Calculated properties

formula & space group & case & measured & theory & remark & result \\
\hline
hexagonal Zr3NiIrAuAl3 & #174 & - & - & r2SCAN & - & reflectance at 450 nm 48 %; reflectance at 550 nm 57 %; reflectance at 633 nm 57 %; reflectance at 650 nm 58 % \\
monoclinic HgZr(AsO4)2 & #12 & - & - & r2SCAN & - & distance to the convex hull 0.0 meV/atom; atomization energy per atom 4.69 eV atom⁻¹; density ρ 4.97 g/cm3; spin-orbit-corrected formation energy per atom -1.803 eV atom⁻¹ \\
orthorhombic SrZrF6 (strontium hexafluorozirconate) & #67 & thulium on the strontium site & - & r2SCAN with HSE06 band edges & further charges may be stable & FWHM at room temperature of the luminescence from hole capture by a centre of charge 0 0.82 eV \\
delafossite AgAlO2 & R-3m & +1.5% uniaxial strain along [11-20], other dimensions held & - & r2SCAN & - & effective mass of electrons 0.51 mₑ \\
LaInGe2 & P42mc & - & - & r2SCAN & - & La 5d contribution to N(E_F) in states per eV per La atom 0.27; La 4f contribution to N(E_F) in states per eV per La atom 0.069; In 5s contribution to N(E_F) in states per eV per In atom 0.038; In 5p contribution to N(E_F) in states per eV per In atom 0.11; Ge 4s contribution to N(E_F) in states per eV per Ge atom 0.029; Ge 4p contribution to N(E_F) in states per eV per Ge atom 0.18 \\
C13H19NO3 & P21 & - & - & r2SCAN+rVV10 & - & 11 component of the elastic stiffness tensor in Voigt notation 21.9 GPa; 12 component of the elastic stiffness tensor in Voigt notation 7.8 GPa; 13 component of the elastic stiffness tensor in Voigt notation 14.0 GPa; 22 component of the elastic stiffness tensor in Voigt notation 23.4 GPa; 23 component of the elastic stiffness tensor in Voigt notation 11.8 GPa; 33 component of the elastic stiffness tensor in Voigt notation 25.7 GPa \\
orthorhombic La3InO6 & #36 & tin on the indium site, in the growth that favours it most & - & r2SCAN with HSE06 band edges & - & formation energy (E_F = E_g/2) -0.39 eV \\
NbNi3–Ge(110) interface & - & - & - & r2SCAN with HSE06 band edges & this method failed its lab check & n-type Schottky barrier 0.54 eV; p-type Schottky barrier 0.11 eV \\
Ag3In2Sn & Cmcm & - & - & r2SCAN & - & colour parameter L* 89; CIELAB red-green coordinate a* 2; colour coordinate b* 0.00; CIELAB chroma C* 2 \\
Cu2SnF8 & C2/m & - & - & r2SCAN & - & rms displacement of Cu along the a axis at 298 K 0.094 angstrom; rms displacement of Cu along the b axis at 298 K 0.096 angstrom; rms displacement of Cu along c at 298 K 0.116 angstrom; rms displacement of Sn along the a axis at 298 K 0.089 angstrom; rms displacement of Sn along the b axis at 298 K 0.086 angstrom; rms displacement of Sn along c at 298 K 0.104 angstrom \\
tetragonal LaGdOs2P2O2 & #99 & 189Os Mössbauer resonance & - & r2SCAN & - & Os isomer shift relative to a ¹⁸⁹Ir source 0.50 mm/s \\
MgSeO4 & Cmcm & - & - & r2SCAN+rVV10 & - & STH level depth 2.08 eV; self-trapping energy E_ST of a hole 0.696 eV \\
monoclinic CaGa4O7 & #15 & at 300 K & - & r2SCAN & - & cubic force at classical thermal amplitudes (% of harmonic) 16; percentage share of four-phonon interactions in the scattering of heat-conducting phonons 8; Wigner coherence term as a percentage of total κ_L 7 \\
Nb2VCN2 & Cm & - & - & r2SCAN & - & density of states N(E) averaged over approximately E_F ± 0.2 eV 0.508 states/eV per atom; intraband plasma frequency ω_p (isotropic average) 3.340 eV; direction-averaged resistivity scaling figure of merit (ρ_0λ) 13.96 10⁻¹⁶ Ω m² \\
HoAsS & Pnma & - & - & r2SCAN & - & Ho-projected ⟨ω_ph⟩ 109 cm⁻¹; As-projected ⟨ω_ph⟩ 153 cm⁻¹; S-projected ⟨ω_ph⟩ 253 cm⁻¹ \\
orthorhombic In5As2Sb3 & #44 & -4.5% biaxial strain in the (001) plane & - & r2SCAN & - & min. optical phonon freq. at Γ (imag. as negative) 30.75 cm⁻¹ \\
orthorhombic MgZr3N & #47 & -2.4% biaxial strain in the (100) plane & - & r2SCAN & - & min. optical phonon freq. at Γ (imag. as negative) 143.3 cm⁻¹ \\
tetragonal BaRu2GeP & #107 & - & - & r2SCAN & - & formation energy per atom -0.8 eV atom⁻¹ \\
film of tetragonal TeO2(110) on anti-K2NiF4-type Ca4P2O(101) & - & - & - & r2SCAN+rVV10 with HSE06 band edges & - & valence band offset ΔE_v (positive if lower in Ca4P2O) -1.94 eV; conduction band offset ΔE_c (positive if lower in Ca4P2O) 0.145 eV \\
fergusonite YNbO4 & C2/c & N on O's site, site 8f at 0.25 0.47 0.2, in the growth that favours it most & - & r2SCAN with HSE06 band edges & - & defect formation energy at the valence band maximum (q = +3) -2.18 eV; defect formation energy at the valence band maximum (q = +2) -1.10 eV; defect formation energy at the valence band maximum (q = 0) 2.65 eV; defect formation energy at the valence band maximum (q = -1) 4.50 eV \\
rhombohedral PuS (plutonium monosulfide) & #166 & - & PuS (Fm-3m): bulk modulus = 119 GPa & r2SCAN & - & bulk modulus 77 GPa \\
tetragonal Sc3MnPd12 & #123 & - & - & r2SCAN & - & plasma energy ħω_p 4.24 eV; Fermi velocity v_F (rms) 3.79 ×10⁵ m/s; ρ_0 × λ 13.0 ×10⁻¹⁶ Ω m²; min. plasma freq. 3.69 eV; largest intraband plasma frequency 4.49 eV; ρλ product along the best axis 11.7 ×10⁻¹⁶ Ω m² \\
Mg30ZnFeO32 & P4/mmm & at 600 K & - & r2SCAN+U & - & Λ_median of heat-carrying phonons 94 nm; median phonon group velocity (heat-carrying modes) 5.9 km/s; median heat-carrier lifetime 17 ps \\
rhombohedral YBiSe3 & #160 & - & - & r2SCAN and r2SCAN+rVV10 & signs depend on the cell's orientation & Pockels coefficient r33 15.8 pm/V; Pockels coefficient r22 -9.03 pm/V; Pockels coefficient r51 -7.93 pm/V; Pockels coefficient r13 -0.46 pm/V \\
rhombohedral EuCa6 & #148 & +2.4% biaxial strain in the (0001) plane, other dimensions held & - & PBEsol & - & calculated band gap 0.0 eV \\
monoclinic La6GeSi2Br3 & #12 & - & - & r2SCAN+rVV10 & - & density of states at the Fermi level 0.45 per eV per atom \\
monoclinic K2NaYBr6 & #14 & - & - & r2SCAN+rVV10 & - & volume 32 Å^3/atom \\
hexagonal Mo4AlGeC2 & #187 & -1.2% biaxial strain in the (10-10) plane & - & HSEsol & - & volume 13 Å^3/atom \\
monoclinic Ag2Ga2S3Te & #5 & -0.75% biaxial strain in the (010) plane & - & revPBE0 & - & volume 24 Å^3/atom \\
TiTe2 & P63/mmc & - & TiTe2 (P-3m1): band gap = 0 eV (metallic, no gap) & HSE12 & - & calculated band gap 0.0 eV \\
YNiBC & P4/nmm & - & - & r2SCAN & - & free-carrier plasma energy without interband screening 3.36 eV; unscreened plasma energy (minimum over polarisation directions) 3.17 eV; percentage of solar radiation absorbed by an opaque slab 51 %; VLT (10 nm film) 27 %; spectral width of the indefinite-permittivity range 0.00 eV \\
Sc2HfSe4 & C2/m & - & - & r2SCAN & - & Sc 3d contribution to N(E_F) in states per eV per Sc atom 0.43; Hf 5d contribution to N(E_F) in states per eV per Hf atom 0.32; Se 4p contribution to N(E_F) in states per eV per Se atom 0.030 \\